Q: What does MGGAC give for full-Heusler Co₂MnGa (uniaxial [110] strain of -2.4%)?
A: The total magnetic moment per atom is 1.10 μB per atom.
Measurements on unstrained Co2MnGa (L21 full Heusler, Fm-3m) find a saturation moment per atom of 1 μB (single crystal, SQUID magnetometry).

Q: What does r2SCAN give for Fe7Co24Sn (Pm-3m)?
A: The mean atomic volume is 11.3 Å³ per atom.

Q: What does r2SCAN give for Fe₂Co₂Al intermetallic (R3̄m)?
A: The total magnetic moment per atom is 1.70 μB per atom.

Q: What does r2SCAN give for Li2AcAlO4 (I-42m)?
A: The energy above hull (E_hull) is 26 meV atom⁻¹, the atomisation energy per atom is 5.68 eV/atom, the calculated density is 5.78 g/cc and the E_form (SOC) is -2.970 eV/atom.

Q: What does r2SCAN give for PdV2S4 (P-1)?
A: The energy above hull (E_hull) is 56 meV atom⁻¹, the atomisation energy per atom is 4.57 eV/atom and the calculated density is 4.61 g/cc.

Task: estimate the r2SCAN+rVV10 result for Ga2Te5 (C2/m).
Answer: centroid of the occupied Te 5p PDOS (E_VBM = 0) -2.64 eV

Task: estimate the r2SCAN result for the strontium cobalt ruthenium silicide SrCoRuSi₂ (I4̄m2).
Answer: electric field gradient (EFG) V_zz at silicon nuclei 3.67 ×10²¹ V/m² and Si-site field-gradient asymmetry parameter 0.58

Q: What does r2SCAN+rVV10 give for Cr₂Se₃S (P3m1) (remark: may be too low, without LO-TO splitting)?
A: The max. phonon frequency is 401 cm⁻¹.